- KCuO2 (space group Pnma): a learned potential, on a structure that the potential relaxed and DFT didn't volume by a learned potential, on a structure that it relaxed and DFT didn't 17.58 Å³ per atom, formation energy by a learned potential, on a structure that it relaxed and DFT didn't -1.111 eV per atom, energy above rivals by a learned potential, on a structure that it relaxed and DFT didn't 24 meV per atom; vs experiment: KCuO2 (Cmcm): volume 17.39 Å³/atom (diffraction)
- N₅Sc₃ (space group P4/mmm, no. 123): a learned potential, on a structure that the potential relaxed and DFT didn't volume by a learned potential, on a structure that it relaxed and DFT didn't 12.90 Å³ per atom, formation energy by a learned potential, on a structure that it relaxed and DFT didn't -1.402 eV per atom, energy above rivals by a learned potential, on a structure that it relaxed and DFT didn't 203 meV per atom
- La₃NbS₅ (space group P6₃/mcm, no. 193): a learned potential, on a structure that the potential relaxed and DFT didn't volume by a learned potential, on a structure that it relaxed and DFT didn't 21.52 Å³ per atom, formation energy by a learned potential, on a structure that it relaxed and DFT didn't -2.100 eV per atom, energy above rivals by a learned potential, on a structure that it relaxed and DFT didn't 136 meV per atom